Computed values

HfZr5Zn4 (space group P4/mmm) was studied in r2SCAN meta-GGA, where its hafnium electric field gradient (Vzz) equals 4.16 ×10²¹ V/m², its EFG asymmetry parameter η at the Hf site equals 0.00, its modulus of the hafnium nuclear quadrupole coupling e²Qq/h equals 339 MHz and its max. NQR freq. (Hf) equals 72.7 MHz. the LaYO3(110) (Pnma)/CaNb2O6(100) (Pbcn) interface was studied in r2SCAN+rVV10, where its ideal work of separation equals 1.57 J m⁻², its shortest interatomic distance across the interface equals 2.24 Å and its interfacial dipole energy equals 0.933 eV. MgCd4SeTe4 (space group Imm2, orthorhombic) was studied in DFT (PBEsol), where its lowest zone-center optical phonon frequency (negative if imaginary) equals 29.40 cm-1. WCrO6 (space group P4/nmm, tetragonal) was studied in DFT (PBEsol), where its cell volume per atom equals 13.9 A^3/atom. Within r2SCAN meta-GGA, Ni2ZnAs (space group P21/c, monoclinic) is found to have a ρλ along the worst axis of 23.8 ×10⁻¹⁶ Ω m². Within HSE06 hybrid DFT, BaSrInNbO6 (space group F-43m, cubic) is found to have a theoretical Eg^dir of 5.32 eV, a theoretical band gap in the presence of spin-orbit coupling of 5.25 eV, a density of 6.31 g/cm³ and an E_compound − E_competing phases of 22 meV/atom. Within HSE06 hybrid DFT, N on Se's site in CsTbZnSe3 (space group Cmcm) (site 4c at 0 0.95 0.25) (remark: further charges may be stable; 4f levels left out) is found to have a (0/-1) defect level above the top of the valence band of 0.32 eV and a (0/-1) defect level below the bottom of the conduction band of 2.66 eV. Within r2SCAN meta-GGA, La2Sc2Ge2H (space group I4/mmm) is found to have a ρλ along the worst axis of 63.1 ×10⁻¹⁶ Ω m² and a transport spin polarisation of 51 %. RuIr5B4 (space group C2/m, monoclinic) was studied in r2SCAN meta-GGA, where its elastic modulus c46 equals 32.5 GPa. Hg2ZnS3 (space group Cmc21, orthorhombic) was studied in r2SCAN with spin–orbit coupling (remark: The undoped crystal's own electrons and holes change the coefficient by 10 μV/K or more up to 10¹⁸ per cm³ at 600 K and up to 10¹⁹ at 900 K, and the second set's often at heavier doping and lower temperature too. Those values, of which some even have their sign reversed, hang on the gap, and on giving electrons and holes the same relaxation time. r2SCAN usually makes a gap too narrow. HSE06 gives these bands a gap of 1.25 eV), where its S_undoped(600 K) equals -422 uV/K and its S_undoped(900 K) equals -274 uV/K. Within a hybrid's calculation of manganese's light (HSE06 ΔSCF on r2SCAN+U's structure, scaled to measurement), CdZn3S4 (space group P-43m, cubic) (ion: Mn2+, site: Zn) is found to have a Mn²⁺ emission energy of 2.169 eV. FePd9Cu2 (space group P4/mmm, tetragonal) was studied in r2SCAN meta-GGA, where its Fermi-level density of states equals 0.91 per eV per atom. Within r2SCAN meta-GGA, LaCuIn2 (space group I4/mmm, tetragonal) is found to have a per-atom electron population of the occupied La(5d) states of 2.6, a mean energy of the filled lanthanum 5d states measured from the Fermi level of -2.27 eV, a per-atom electron population of the occupied La(4f) states of 0.1, a mean energy of the filled lanthanum 4f states measured from the Fermi level of -1.60 eV, a per-atom electron population of the occupied Cu(3d) states of 9.7 and a mean energy of the filled copper 3d states measured from the Fermi level of -3.01 eV. CrCo2 (space group Cmcm) was studied in PET-OMat-S (machine-learned potential), where its cell volume per atom equals 10.6 A^3/atom. Hg_Rh in HgRh2Se4 (space group Fd-3m, cubic) was studied in r2SCAN with HSE06 band edges (remark: further charges may be stable), where its no-phonon line energy for electron trapping by the defect in charge state 0 equals 0.71 eV, its structural relaxation energy after a defect of charge 0 captures an electron equals 0.03 eV, its free-to-bound emission peak (radiative electron capture, initial q = 0) equals 0.68 eV and its PL FWHM (300 K, electron capture, initial charge 0) equals 0.10 eV. Within DFT (PBEsol), RbTlHfF6 (space group P312, trigonal) is found to have a bulk modulus B0 of 16 GPa. Within HSE06 hybrid DFT, In2Ga3Sb5 (space group Cm, monoclinic) is found to have an average nearest-neighbour interatomic distance of 2.694 Å, a cell length a of 14.75 Å, a b-axis length of 4.452 Å, a lattice parameter c of 10.93 Å, a conventional unit-cell parameter β of 119.4 degrees and a mean bond length between the Sb site and its 4 nearest neighbours of 2.730 Å. The (100) facet of NaHfO(AsO4) (space group Pna21, orthorhombic) was studied in r2SCAN meta-GGA (remark: may be polar), where its γ_surf equals 1.01 J m⁻². Within r2SCAN meta-GGA, Mn2Au8Zn (space group C2/m) is found to have a magnitude of the spin contribution to the manganese magnetic moment in the presence of SOC of 4.24 μB. Within r2SCAN with spin–orbit coupling, CB electrons in half-Heusler TaCoSn (remark: The undoped crystal's own electrons and holes change the coefficient by 10 μV/K or more up to 10¹⁸ per cm³ at 900 K, and the second set's often at heavier doping and lower temperature too. Those values hang on the gap, and on giving electrons and holes the same relaxation time. HSE06 gives these bands a gap of 1.44 eV) is found to have an absolute Seebeck coefficient S(T = 600 K) at doping level N = 1e+18 cm⁻³ of -700 uV/K, an absolute Seebeck coefficient S(T = 600 K) at doping level N = 1e+19 cm⁻³ of -502 uV/K, an absolute Seebeck coefficient S(T = 600 K) at doping level N = 1e+20 cm⁻³ of -307 uV/K and an absolute Seebeck coefficient S(T = 600 K) at doping level N = 1e+21 cm⁻³ of -135 uV/K. Within r2SCAN meta-GGA, Sc5Rh4In (space group P4/mmm, tetragonal) is found to have a free-carrier plasma energy without interband screening of 3.87 eV, a minimum Drude plasma frequency over polarization directions of 3.80 eV, a ħω of the lowest plasmon of 11.57 eV, a localised surface plasmon Q factor (−ε1/ε2) for 633 nm light of 0.24, an opaque-surface solar absorptance α_sol of 43 % and a T_vis of a 10 nm film of 39 %. Within r2SCAN meta-GGA, LaMn2P2 (space group I4/mmm, tetragonal) is found to have an ε2^inter(0.5 eV) of 8.2, an ε2^inter(0.75 eV) of 17, an ε2^inter(1 eV) of 15, an ε2^inter(1.25 eV) of 16, an ε2^inter(1.5 eV) of 13 and an ε2^inter(2 eV) of 14. AuZn2Pb (space group P4/mmm) was studied in AM05, where its R at 589 nm equals 85.56 %, its n at 589 nm equals 1.334, its extinction coefficient at 589 nm equals 5.614, its n at 193 nm equals 0.701 and its extinction coefficient at 193 nm equals 1.717. Within r2SCAN+U, MnGaO3 (space group Cmcm, orthorhombic) is found to have an enthalpy of formation of -2.05 eV/atom. BaSr3Sb2O (space group I4mm, tetragonal) was studied in r2SCAN meta-GGA, where its NLO coefficient d_powder equals 12.4 pm/V, its d_max for E(2ω) ∥ E(ω) equals 13.9 pm/V and its Miller's delta equals 0.048 pm/V. PbCrF4 (space group C2/m, monoclinic) was studied in LAK, where its me* equals 0.57 m₀. rock salt MgSe (space group Fm-3m, cubic) was studied in r2SCAN meta-GGA, where its mean net atomic charge of Mg from Bader analysis equals 1.69 e and its mean net atomic charge of Se from Bader analysis equals -1.69 e. Sc6BiP2Te3 (space group C2/m, monoclinic) was studied in r2SCAN meta-GGA, where its real permittivity ε′ at 633 nm equals 6.4 and its imaginary part of the dielectric function at 633 nm equals 9.2. LaMgPd2Al (space group P4/nmm, tetragonal) was studied in r2SCAN meta-GGA, where its bulk modulus B0 equals 82 GPa. Within r2SCAN with spin–orbit coupling, valence-band holes in sanbornite (BaSi2O5) (remark: The holes are so heavy that they may hop rather than move in bands, which the calculation assumes) is found to have an absolute Seebeck coefficient S(T = 600 K) at doping level N = 1e+18 cm⁻³ of 820 uV/K, an absolute Seebeck coefficient S(T = 600 K) at doping level N = 1e+19 cm⁻³ of 621 uV/K, an absolute Seebeck coefficient S(T = 600 K) at doping level N = 1e+20 cm⁻³ of 423 uV/K and an absolute Seebeck coefficient S(T = 600 K) at doping level N = 1e+21 cm⁻³ of 229 uV/K. NiZnTe (space group P4/nmm, tetragonal) was studied in MACE-MPA-0 (machine-learned potential), where its lowest zone-center optical phonon frequency (negative if imaginary) equals -45.10 cm-1. Within r2SCAN+rVV10 with HSE06 band edges, interstitial F in WOF4 (space group I4) is found to have a 300 K emission peak width (FWHM) for capture of a VBM hole by the -1 charge state of 0.70 eV.